{"formula": "Ti2S3", "sg": "C2/m, No. 12", "xc": "HSE06", "smallest principal electron effective mass [m0]": 0.38, "largest eigenvalue of the electron effective-mass tensor [m0]": 2.3, "electron DOS mass mde [m0]": 0.46, "effective conduction band density of states (300 K) [per cm³]": 7.7e+18, "effective mass of holes [m0]": 1.9, "hole effective mass along the lightest direction [m0]": 1.1}
{"formula": "C2H6BaN8O4", "sg": "C2/c, No. 15", "xc": "r2SCAN+rVV10", "bulk/shear modulus ratio": 2.28, "longitudinal speed of sound [km/s]": 4.71, "speed of sound (transverse waves) [km/s]": 2.48, "average sound velocity [km/s]": 2.77, "Debye temperature [K]": 384, "glass limit of κ_lat [W m⁻¹ K⁻¹]": 1.2}
{"formula": "Ca2MgNi4As3", "sg": "P-4m2, No. 115", "xc": "r2SCAN", "remark": "metallic, and in good metals electrons carry most of the heat", "bulk/shear modulus ratio": 2.39, "longitudinal speed of sound [km/s]": 5.26, "speed of sound (transverse waves) [km/s]": 2.73, "average sound velocity [km/s]": 3.05, "Debye temperature [K]": 358, "glass limit of κ_lat [W m⁻¹ K⁻¹]": 0.93}
{"formula": "Ba3(PO4)2", "sg": "R-3m", "xc": "r2SCAN", "total (electronic + ionic) dielectric constant": 14}
{"formula": "SnGeS3", "sg": "P21/c", "lab value": "b = 10.22, c = 6.873 Å (on the paper's own axes)", "xc": "PBE", "lattice parameter along the a axis [angstrom]": 7.928, "unit cell dimension b [angstrom]": 10.701, "lattice parameter c [angstrom]": 6.923, "unit-cell angle β [°]": 105.24}
{"formula": "CaGeSiO5", "sg": "C2/c", "case": "at 300 K", "xc": "r2SCAN", "a-axis lattice thermal conductivity of a single 100 nm grain [W m⁻¹ K⁻¹]": 4.6, "intragrain lattice thermal conductivity along b for a grain size of 100 nm [W m⁻¹ K⁻¹]": 5.1, "c-axis lattice thermal conductivity of a single 100 nm grain [W m⁻¹ K⁻¹]": 4.6}
{"formula": "Y6CN2S3", "sg": "C2/m", "xc": "r2SCAN", "density of states at the Fermi level [per eV per atom]": 0.26}
{"formula": "HfZr3Co2", "sg": "Fmm2, No. 42", "xc": "r2SCAN", "C11 [GPa]": 179, "C12 [GPa]": 60.0, "C13 [GPa]": 63.5, "C22 [GPa]": 192, "C23 [GPa]": 113, "C33 [GPa]": 195}
{"formula": "PrNdH2I4", "sg": "P-6m2, No. 187", "xc": "r2SCAN+rVV10 shifted to the HSE06 gap", "remark": "4f levels left out", "photon energy at which the direct absorption coefficient reaches 1 μm⁻¹ [eV]": 3.91, "calculated onset energy in excess of the band gap Eg [eV]": 0.27, "photon energy at which the direct absorption coefficient reaches 10 μm⁻¹ [eV]": 4.05, "α_dir(589 nm) [per μm]": 0.00, "ideal solar cell efficiency for a 0.5 μm thick absorber with direct absorption only [%]": 0.1}
{"formula": "Ba2AgSb", "sg": "Fm-3m, No. 225", "case": "Sb vacancy (V_Sb)", "xc": "HSE06", "charge-state transition level (+1/0) referenced to the VBM [eV]": 0.48, "charge-state transition level (+1/0) under the CBM [eV]": 0.00}
{"formula": "Fe3Sn4", "sg": "C2/m, No. 12", "case": "under 1.5 GPa pressure", "xc": "PBEsol", "magnetization M [Bohr magnetons per atom]": 0.0}
{"formula": "wurtzite GaN", "sg": "P63mc", "case": "Li on Ga's site next to interstitial H", "xc": "HSE06", "E_bind for Fermi energy at the valence band edge (isolated defects minus complex) [eV]": 1.45, "E_bind for Fermi energy at mid-gap (isolated defects minus complex) [eV]": 2.63, "E_bind for Fermi energy at the conduction band edge (isolated defects minus complex) [eV]": 1.90, "E_bind for neutral defects (isolated defects minus complex) [eV]": 4.61}
{"formula": "GaSi23", "sg": "Pm-3n, No. 223", "xc": "r2SCAN", "remark": "metallic, and in good metals electrons carry most of the heat", "bulk/shear modulus ratio": 1.64, "longitudinal speed of sound [km/s]": 8.18, "speed of sound (transverse waves) [km/s]": 4.74, "average sound velocity [km/s]": 5.26, "Debye temperature [K]": 558, "glass limit of κ_lat [W m⁻¹ K⁻¹]": 1.2}
{"formula": "RhCu6Zn", "sg": "P-6m2, No. 187", "xc": "r2SCAN", "plasma energy ħω_p [eV]": 4.38, "vF,rms [×10⁵ m/s]": 4.67, "ρλ [×10⁻¹⁶ Ω m²]": 12.8, "lowest free-carrier plasma energy [eV]": 3.86, "Drude plasma energy (maximum over directions) [eV]": 5.28, "product of bulk resistivity and mean free path (ρ0λ) along the optimal axis [×10⁻¹⁶ Ω m²]": 9.53}
{"formula": "a-As45Se38S17", "xc": "r2SCAN with HSE06's shift", "remark": "a learned potential made the glass", "refractive index at 1550 nm": 2.827}
{"formula": "In2Ga4As5Sb", "sg": "C2, No. 5", "case": "neutral Ga vacancy (V_Ga) (next to 3 As and 1 Sb), 24 atoms per supercell, pure elements as reference", "xc": "r2SCAN", "formation energy E_f [eV]": 2.8}